DFT results

crystal, space group, case, functional, remark, result, experiment
orthorhombic perovskite CaCoO₃, -, -, HSE06, -, calculated energy band gap 0.4 eV, -
monoclinic hafnium oxide, -, Sr_Hf-W_Hf associate, HSE06, -, total magnetic moment in charge state 0 0 μ_B; total magnetic moment in charge state -1 1 μ_B; total magnetic moment in charge state -2 2 μ_B, -
monoclinic CuMn(PO₄)₂, P2₁/m, "(011) face, terminated by O over Cu and O", r2SCAN, -, offset of occupied surface levels above the VB edge 0.13 eV; mean of the two principal surface stresses (tension positive) -0.9 N/m, -
MgCd3O4, Cmmm, -, HSE06, -, calculated energy band gap 1.3 eV, -
Ba3AsI2, C2/m, -, r2SCAN+rVV10, -, electric field gradient Vzz at As 1.23 ×10²¹ V/m²; quadrupole asymmetry parameter for arsenic 0.16; absolute value of eQV_zz/h at the arsenic nucleus 9.26 MHz; max. NQR freq. (As) 4.65 MHz, -
Ga(SO4)F, C2/c, "(10-1) surface, ending in O over GaSO2F", r2SCAN, -, surface energy 0.7 J/m^2, -
Rb2SiOS2, C2/m, -, r2SCAN+rVV10, -, ΔE_hull 50 meV/atom; cohesive energy Ec 4.34 eV/atom; ρ 2.92 g/cm^3, -
La5As2O10Br, C2/m, -, r2SCAN, -, density-of-states mass of conduction electrons 1.0 m_0; effective DOS Nc (T = 300 K) 2.6e+19 per cm³; CB1–CB2 separation 0.36 eV; effective mass of a hole (m*h) 7.7 m_0; DOS effective mass m*_DOS (holes) 12 m_0; valence band effective density of states Nv at room temperature 1.1e+21 per cm³, -
monoclinic Na₂Cr₂TiS₆, C2/m, temperature: 600 K, r2SCAN, -, lattice thermal conductivity along the a axis within a single 100 nm grain 2.0 W/(m K); κL ∥ b (within one 100 nm grain) 1.8 W/(m K); c-axis lattice thermal conductivity of a single 100 nm grain 0.77 W/(m K), -
hexagonal Mg₉Si₅, P6₃/m, -, r2SCAN, -, "calculated smallest direct band-gap energy Eg,dir 0.31 eV", -
LaIrSiN, P4/nmm, -, AM05, -, DOS within ~0.4 eV of EF 0.333 states/eV per atom, -
orthorhombic ZrCo₆Ga₅, Cmmm, -, r2SCAN, -, PDOS(EF) of zirconium 4d orbitals per eV per atom of Zr 0.21; PDOS(EF) of cobalt 3d orbitals per eV per atom of Co 0.38; PDOS(EF) of gallium 4s orbitals per eV per atom of Ga 0.018; PDOS(EF) of gallium 4p orbitals per eV per atom of Ga 0.13, -
GeS (100) (Pnma) on La₂SiO₅ (010) (P2₁/c), -, -, r2SCAN+rVV10, -, work per unit area to separate the interface into two free surfaces 0.64 J/m^2; closest atomic contact across the interface 1.91 angstrom; interface dipole potential step ΔV 0.54 eV, -
VFeRuGe, F-43m, -, r2SCAN + spin-orbit coupling, -, Ru orbital magnetic moment (spin quantization axis along a) 0.002 μ_B, -
orthorhombic MgCr₂O₄ (magnesium chromite), Cmcm, -, r2SCAN, -, "calculated smallest direct band-gap energy Eg,dir 2.29 eV", MgCr2O4 (Fd-3m): band gap 2.98 eV (nanostructure)
trigonal Ca₂CdI₆, P3̄1m, "2D form, 2-layer slab", HSE06+D3, -, cleavage energy 0.1 J/m^2, -
tetragonal Ti₄Fe, I4/m, at a pressure of 12 GPa, r2SCAN, -, lattice constant a 6.958 angstrom; lattice parameter c 2.931 angstrom; ρ 5.789 g/cm^3; average nearest-neighbour interatomic distance 2.500 angstrom; shortest Ti nearest-neighbour distance 2.500 angstrom; maximum first-shell bond length around titanium 2.931 angstrom, -
tetragonal RaAc₂PtO₅, P4/mbm, temperature: 300 K, r2SCAN, -, cubic anharmonicity of the forces at classical thermal amplitudes as a percentage of the harmonic term 15; percent of heat-carrying phonon scattering due to four-phonon processes 11; Wigner coherence term as a percentage of total κL 13, -
hexagonal Ca₂Zn₂I, P6₃/mmc, -, r2SCAN+rVV10, -, average atomic basin volume of calcium from Bader analysis 15.9 Å³; average atomic basin volume of zinc from Bader analysis 27.1 Å³; average atomic basin volume of iodine from Bader analysis 49.8 Å³, -
pyrope garnet Mg₃Al₂Si₃O₁₂, -, point defect Be_Al, r2SCAN with HSE06 band edges, further charges may be stable, E(−1/0) - E_VBM 1.69 eV; E_CBM - E(−1/0) 5.37 eV, -
Zr6NbAu, I4/mmm, -, r2SCAN, -, DOS at the Fermi level (SOC included) 1.10 per eV per atom, -
monoclinic KV₆O₁₁, P2₁, -, r2SCAN+U, -, electric field gradient Vzz at K -1.38 ×10²¹ V/m²; quadrupole asymmetry parameter for potassium 0.04; absolute value of eQV_zz/h at the potassium nucleus 2.02 MHz; max. NQR freq. (K) 1.01 MHz, -
orthorhombic Sr₃LaMnCrO₈, Amm2, temperature: 300 K, r2SCAN+U, -, cutoff frequency for 50% of the phonon heat transport 65 cm^-1; cutoff frequency for 90% of the phonon heat transport 247 cm^-1, -
CsMg4Mn6O15, Im-3m, -, r2SCAN+U, -, G 82.8 GPa; Young's modulus of elasticity 205 GPa; ν 0.24; ρ 4.61 g/cm^3; bulk modulus 130 GPa; universal elastic anisotropy index 0.11, -
δ-tungsten mononitride, P6̄m2, -, r2SCAN, -, K0 402 GPa, bulk modulus 383 GPa
orthorhombic In₃BSbAs₃, Amm2, -, HSE06, -, calculated lowest direct bandgap 0.361 eV; hole conductivity effective mass (directional harmonic mean) 0.068 m_0, -
rhombohedral Y₃Mg₂, R3̄c, -, r2SCAN, -, average atomic basin volume of yttrium from Bader analysis 26.5 Å³; average atomic basin volume of magnesium from Bader analysis 33.4 Å³, -
alpha-manganese selenide, Fm3̄m, (100) face, r2SCAN, -, surface energy 0.4 J/m^2, -
tetragonal Na₂LiTaSe₄, P4̄2m, -, r2SCAN+rVV10, -, ΔE_hull 83 meV/atom; cohesive energy Ec 3.97 eV/atom; ρ 2.95 g/cm^3; DFT+SOC formation energy -1.086 eV/atom, -
triclinic C₁₀H₂₂MnN₄O₁₆P₄, P1̄, -, HSE06, -, largest magnitude of the magnetisation integrated over one Mn-centred atomic sphere 4.26 μ_B, -
trigonal GaAl₂P₂As, P3m1, -, PBEsol, -, minimum optical phonon frequency ω_min at the Γ point (imaginary modes negative) 66.49 cm^-1; orientation-averaged phonon thermal conductivity at room temperature 38.28 W/(m K); in-plane (⊥ c) lattice thermal conductivity at room temperature 42.60 W/(m K); phonon thermal conductivity along the c-axis at room temperature 29.66 W/(m K); orientation-averaged phonon thermal conductivity at room temperature for isotopically pure material 38.81 W/(m K), -
hexagonal Ti₂RhPtGa₂, P6̄m2, -, r2SCAN, -, average volume per atom 15 Å^3/atom, -